Calculated properties

| Formula | Symmetry | Case | Functional | Calculated band gap [eV] | expt. |
|---|---|---|---|---|---|
| LaCo2Si2 | Fmmm | - | hybrid DFT (HSE06) | 0.00 | - |
| Ba2HI2Cl | P-4m2 | - | hybrid DFT (HSE06) | 3.94 | - |
| TcAlSi | I4mm | - | hybrid DFT (HSE06) | 1.19 | - |
| C5FeO5 | C2/c | at 1.5 GPa | DFT-LDA | 3.50 | - |
| ZnN4H8Cl2 | C2/m | - | HSE06 with spin-orbit coupling | 6.37 | - |
| AlP0.969N0.031 | F-43m | configurationally random alloy | hybrid DFT (HSE06) | 2.23 | - |
| CsBaScBr6 | P-31c | - | hybrid DFT (HSE06) | 4.93 | - |
| EuHf6WO16 | P1 | - | hybrid DFT (HSE06) | 0.38 | - |
| Mg2HgZn3Te6 | P3m1 | - | HSEsol | 1.39 | - |
| Ba2ZnBi2 | Cmc2_1 | - | hybrid DFT (HSE06) | 0.29 | - |
| CsHg2F6 | Fm-3m | - | DFT (r2SCAN) | 0.00 | - |
| Lu2S2Se | Immm | - | DFT-LDA | 1.53 | - |
| KZnPS4 | P2_1/m | - | r2SCAN+rVV10 | 2.40 | - |
| RaMn2N2 | I4/mmm | - | DFT (r2SCAN) | 0.64 | - |
| TlInCl6 | C2 | -1.2% biaxial strain in the (001) plane | PBEsol+D3(BJ) | 2.55 | - |
| Na4La3CeS8 | R-3m | - | hybrid DFT (HSE06) | 2.94 | - |
| Sr4Ag2HgCd3V6O24 | C2/c | - | hybrid DFT (HSE06) | 3.68 | - |
| ordered Sn0.5Ge0.5Te | R-3m | - | LC-ωPBE | 4.07 | - |
| Sn2PtS3Se3 | P3m1 | +1.6% biaxial strain in the (0001) plane | HSE06+D3 | 0.88 | - |
| Ba2Rh | P-3m1 | - | SOGGA | 0.00 | - |
| PdAu8 | - | (110) film, about 12 Å thick ({100} on the underlying cubic axes) | hybrid DFT (HSE06) | 0.00 | - |
| RbMgSb | P4/nmm | at 0.5 GPa | DD-PBE0 | 1.85 | - |
| Rh2Te2O6(TeO3) | Cc | - | hybrid DFT (HSE06) | 2.08 | - |
| UCo2Zn20 | Fd-3m | - | DFT (r2SCAN) | 0.00 | band gap 0 eV (a metal, no gap) |
| CmCuZnAs2 | P3m1 | - | DFT (r2SCAN) | 0.00 | - |
| Na2PuSe3 | C2/m | - | hybrid DFT (HSE06) | 1.29 | - |
| alpha-MoB | - | - | PBEsol+DMFT | 0.00 | band gap 0 eV (α, metallic, no gap) |
| weberite-type Gd3NbO7 | Cmcm | - | hybrid DFT (HSE06) | 4.11 | - |
| KTl2VF6 | P21/c | - | hybrid DFT (HSE06) | 3.54 | - |
| Ti3TaRu4 | P4/mmm | - | hybrid DFT (HSE06) | 0.00 | - |
| VTe2 | C2/m | - | hybrid DFT (HSE06) | 0.00 | - |
| rucklidgeite (PbBi2Te4) | R-3m | - | evGW0 | 0.79 | band gap 0.23 eV (an indirect gap, at 17 K, by angle-resolved photoemission, on a single crystal) |